Q: What does HSE06+D3 give for C6H6S4 in P21?
A: The mean distance from the S site to its first shell of neighbours is 1.709 Å.

Task: estimate the r2SCAN+rVV10 result for MnPSe3 in C2/m (remark: without LO-TO splitting).
Answer: highest zone-center phonon 486 cm-1
When MnPSe3 (rhombohedral layered, paramagnetic, R-3) is measured, the highest zone-centre phonon is 506 cm⁻¹ (90 K, Raman spectroscopy).

Q: What does DFT-r2SCAN give for the (001) B11 ZrAg surface in P4/nmm (top layer Ag, then Zr)?
A: The work function is 4.21 eV.

Q: What does DFT-r2SCAN give for cubic CrN (spin polarisation off)?
A: The volume is 8.2 Å³/atom.
In experiments on CrN (Fm-3m), the volume is 8.92 Å³/atom (diffraction).

Q: What does SevenNet-l3i5 (machine-learned potential) give for Ba3Tb2O5Cl2 in I4/mmm (+2.4% biaxial (110) strain at constant perpendicular cell length)?
A: The energy relative to the unstrained cell is 9.829 meV/atom and the mean in-plane stress, positive in tension is 2.851 GPa.

Task: estimate the SOGGA result for ordered Hg0.25Cd0.75Se0.5Te0.5 in R3m (under biaxial strain of -1% in the (10-10) plane).
Answer: energy relative to the unstrained cell 1.371 meV/atom and mean in-plane stress, positive in tension -0.639 GPa

Task: estimate the DFT-PBEsol result for Ni5AgSn2 in Amm2.
Answer: volume 13.3 Å³/atom

Task: estimate the r2SCAN with HSE06 band edges result for a lithium dopant on a zinc site (LiZn) in Dy2ZnS4 in Pnma (remark: further charges may be stable).
Answer: zero phonon line (electron capture at charge 0) 2.92 eV, relaxation energy (electron capture at charge 0) 0.64 eV, mean phonon energy (electron capture at charge 0) 25 meV, lower bound on the Huang Rhys factor (electron capture at charge 0) 25.4, classical barrier to nonradiative capture (electron capture at charge 0) 2.03 eV and emission peak if radiative (electron capture at charge 0) 2.28 eV

Task: estimate the DFT-r2SCAN result for MnRh2Se4 in Fd-3m.
Answer: isochoric specific heat at 298 K 0.283 J/(g K)

Q: What does DFT-r2SCAN give for the (10-10) BaBe2WN4 surface in P31c?
A: The surface energy is 0.90 J/m2.

Q: What does PET-OMat-S (machine-learned potential) give for TiFe4Zn in F-43m (+0.8% biaxial strain in the (110) plane)?
A: The volume is 12.6 Å³/atom.

Task: estimate the DD-PBE0 result for CaMgPH in R-3m.
Answer: computed smallest direct gap 3.204 eV

Task: estimate the GW (G₀W₀@r2SCAN) result for a two-dimensional crystal of ScInS3 in P21/m (1L).
Answer: computed smallest direct gap 4.146 eV

Task: estimate the r2SCAN+rVV10 with HSE06 band edges result for a native zirconium interstitial (Zr_i) in ZrMo2O8 in C2/m.
Answer: transition level above valence band (+4/+3) 2.88 eV and transition level below conduction band (+4/+3) 1.41 eV

Task: estimate the vdW-DF3-opt1 result for the (010) Ba2PtAs2 surface in C2/m (8.5 Å thick film) (remark: doubtful: it includes the strain energy of another functional's geometry).
Answer: surface energy 0.85 J/m2

Q: What does DFT-r2SCAN give for CeCoH5 in Cmcm?
A: The largest spin moment within a sphere is 0.90 μB and the best other order less best altermagnet is -3.5 meV per magnetic atom.

Q: What does DFT-PBEsol give for layered hexagonal MgMoN2 (+3% biaxial (0001) strain at constant perpendicular cell length) (remark: doubtful: the gap is so narrow that the bands may be inverted)?
A: The hole mass (harmonic mean over directions) is 0.392 m_e.

Task: estimate the PBE+D3 result for zircon-type YbVO4.
Answer: lattice constant a 7.083 Å and lattice constant c 6.257 Å
As measured, it has a = 7.04, c = 6.23 Å (diffraction).

Q: What does DFT-r2SCAN give for TaRh2Zn in I4/mmm?
A: The computed band gap with spin-orbit coupling is 0.00 eV.

Q: What does DFT-r2SCAN give for ordered PdI1.5Br0.5 in P-1?
A: The shear modulus is 8 GPa and the Young's modulus is 19 GPa.

Task: estimate the DFT-r2SCAN result for Tl2O3 in R-3c.
Answer: density 10.54 g/cm³, energy above competing phases 23 meV/atom, cohesive energy 3.30 eV/atom and states at Fermi level 0.04 per eV per atom
In the lab, Tl2O3 (Ia-3) shows a cohesive energy of 3.12 eV per atom (heats of formation). In the lab, Tl2O3 (cubic, Ia-3) shows a density of 10 g/cm³ (293 K).

Q: What does DFT-r2SCAN give for a random solid solution of GaxIr1−xAs (x = 0.867) in F-43m?
A: The mean nearest neighbour distances (Ga–As) is 2.46 Å and the mean nearest neighbour distances (Ir–As) is 2.37 Å.

Q: What does r2SCAN+SOC give for HfVMoGa4 in I-4m2?
A: The formation energy is -0.35 eV/atom.

Q: What does DFT-HSE06 give for Rb2MgHfO4 in Pnnm?
A: The computed least direct gap is 5.06 eV and the computed band gap with spin-orbit coupling is 5.04 eV.

Task: estimate the DFT-PBEsol result for Zr2VCr2N5 in R3m.
Answer: density of states within about 0.2 eV of the Fermi level 0.366 states/eV per atom, spin polarisation near the Fermi level -26.52 % and largest spin moment on one atom 2.252 μB

Task: estimate the DFT-r2SCAN result for LaPtCrO6 in P-31c.
Answer: magnetic moment 0.00 μB/atom

Task: estimate the DFT-r2SCAN result for Na4LiCuF8 in Cmmm.
Answer: computed least direct gap 2.08 eV

Q: What does DFT-r2SCAN give for NbRuAs in F-43m?
A: The electron effective mass is 0.32 m_e.

Task: estimate the OFR2 result for SnIn2Se4 in R-3m.
Answer: density of states within about 0.2 eV of the Fermi level 0.092 states/eV per atom

Task: estimate the DFT (LDA) result for 1T-TaS2 in P-3m1 (under biaxial strain of -1.2% in the (0001) plane).
Answer: volume 17.4 Å³/atom
When unstrained TaS2 (Fmm2) is measured, the volume is 35.06 Å³/atom (diffraction).

Task: estimate the r2SCAN+U result for CoPtTeO6 in P42nm.
Answer: shear modulus 87.9 GPa, Young's modulus 232 GPa, Poisson ratio 0.32, density 8.05 g/cm³, hydrostatic bulk modulus 208 GPa and universal anisotropy index 3.0

Task: estimate the DFT-r2SCAN result for monoclinic Cu2SiS3 in Cc.
Answer: electron mass (at 3° from c) 0.34 m_e, electron mass (along b) 1.3 m_e and electron mass (at 3° from the normal to the bc plane) 3.0 m_e